GGA-PBEsol predicts that diamond (carbon) (C) (at 8 GPa) has a mean linear thermal expansion coefficient at 300 K of 0.918 10⁻⁶/K, a mean Grüneisen parameter at 300 K of 0.720, a heat capacity at constant pressure at 300 K of 6.120 J/(mol K) and an entropy at 298.15 K of 2.324 J/(mol K). Experiment gives C (Fd-3m) at ambient pressure a linear thermal expansion coefficient of 1 10⁻⁶/K (293 K, selected literature value). Experiment gives C (diamond, Fd-3m) at ambient pressure a Grüneisen parameter of 1.1 (293 K, from expansion), a heat capacity of 6.11 J/(mol K) (300 K, type IIa) and a standard entropy of 2.377 J/(mol K) (298 K).

self-consistent phonons (a learned potential corrected by r²SCAN, on DFT's structure as the potential relaxed it when warm) gives IrScCu2S4 (space group Pm, #6) (temperature: 300) a vibrational free energy at 300 K by SCPH in a potential corrected to r2SCAN of -11.3 meV per atom, a vibrational entropy at 300 K by SCPH in a potential corrected to r2SCAN of 248.0 J/(mol K) and an anharmonicity σ, without zero-point motion, at 300 K by SCPH in a potential corrected to r2SCAN of 0.33.